| Compound | Symmetry | System | Functional | Remark | Result | measured |
|---|---|---|---|---|---|---|
| hexagonal AuSn (10-11)/tetragonal molybdenum disilicide (001) interface | - | - | r²SCAN+rVV10 | - | work of separation 2.05 J/m²; closest atomic contact across the interface 2.48 Å; work function difference (AuSn minus MoSi2) 0.04 eV | - |
| NH4OCN | P4/nmm | - | r²SCAN+rVV10 | - | C 2p PDOS per atom integrated over occupied states 1.9; centroid of the occupied C 2p PDOS (E_VBM = 0) -4.33 eV; H 1s PDOS per atom integrated over occupied states 0.5; centroid of the occupied H 1s PDOS (E_VBM = 0) -7.12 eV; O 2p PDOS per atom integrated over occupied states 4.6; centroid of the occupied O 2p PDOS (E_VBM = 0) -3.62 eV | - |
| Mn2TiGe | Fm-3m | - | r²SCAN | - | volume-specific absorption cross-section σ_abs/V of a small sphere in H₂O (400–700 nm) 15 μm²/μm³; volume-specific absorption cross-section σ_abs/V of a small sphere in H₂O (700–1350 nm) 5.4 μm²/μm³ | - |
| Zr4Co7Si6 | Im-3m | - | r²SCAN | metallic, and in good metals electrons carry most of the heat | B/G 1.51; longitudinal speed of sound 7.19 km/s; sound velocity vT (shear mode) 4.26 km/s; average acoustic velocity 4.72 km/s; T_Debye 592 K; κ_min 1.5 W m⁻¹ K⁻¹ | - |
| RbAlIn2Cl6 | R3 | - | PBEsol | - | lowest Γ-point phonon frequency excluding acoustic modes (imaginary reported as negative) 39.43 cm^-1; mean high-frequency relative permittivity 3.462; polarization-averaged long-wavelength refractive index 1.861; ne − no -0.034 | - |
| Y2Cu2O2TeSe | P4mm | - | r²SCAN shifted to the HSE06 gap | - | n∞ 2.71; high-frequency relative permittivity 7.34; real part of the complex refractive index at 589 nm 2.98; birefringence in the long-wavelength limit 0.064; optical anisotropy Δn (589 nm) 0.158; threshold energy for direct absorption of 1 per micrometer 2.23 eV | - |
| post-aragonite barium carbonate | - | at 300 K | r²SCAN | - | Λ_median of heat-carrying phonons 4.5 nm; median vg (heat carriers) 2.3 km/s; median phonon lifetime (heat-carrying modes) 2.1 ps | - |
| Sc5Ti3N8 | R-3m | - | r²SCAN | - | Sc 3d PDOS per atom integrated over occupied states 1.5; occupied Sc 3d band centre relative to EF -4.14 eV; Ti 3d PDOS per atom integrated over occupied states 2.3; occupied Ti 3d band centre relative to EF -3.98 eV; N 2p PDOS per atom integrated over occupied states 4.2; occupied N 2p band centre relative to EF -4.48 eV | - |
| YNiCu2 | R3m | - | r²SCAN | - | CIELAB lightness 82; colour parameter a* 4; b* 2; metric chroma C*ab 4 | - |
| CaRhAsO6 | P-31c | - | r²SCAN | - | spin polarization of the current -100 % | - |
| lacunar spinel GaV4S8 | F-43m | - | r²SCAN | - | calculated bandgap energy 0.00 eV | band gap = 0.26 eV (cubic lacunar spinel, single crystal, 300 K, infrared reflectivity) |
| double perovskite bismuth iron chromium oxide | - | - | HSE06 | - | max abs(m) in Fe atomic spheres 3.98 Bohr magnetons; max abs(m) in Cr atomic spheres 2.38 Bohr magnetons; max abs(m) in O atomic spheres 0.12 Bohr magnetons | - |
| UCuGe | P-6m2 | (11-20) surface, 4.1 Å film | LDA | - | electron work function 4.46 eV | - |
| InPS4 | I-4 | sulfur monovacancy | r²SCAN with HSE06 band edges | further charges may be stable | 300 K emission peak width (FWHM) for capture of a VBM hole by the -1 charge state 0.47 eV | - |
| amorphous Al22.3Zr11.7Nb2.6O63.4 | - | - | r²SCAN+rVV10 | a learned potential made the glass | Cahill–Pohl κ_min at 300 K 1.2 W m⁻¹ K⁻¹; Cahill–Pohl κ_min(T → ∞) 1.5 W m⁻¹ K⁻¹; longitudinal sound velocity 6.71 km/s; shear wave speed 3.55 km/s | - |
| zinc-blende manganese telluride | - | - | r²SCANh | - | formation energy from the elements -0.73 eV atom⁻¹ | MnTe (NiAs type, P63/mmc): formation enthalpy = -111.3 kJ/mol, or -0.5768 eV/atom |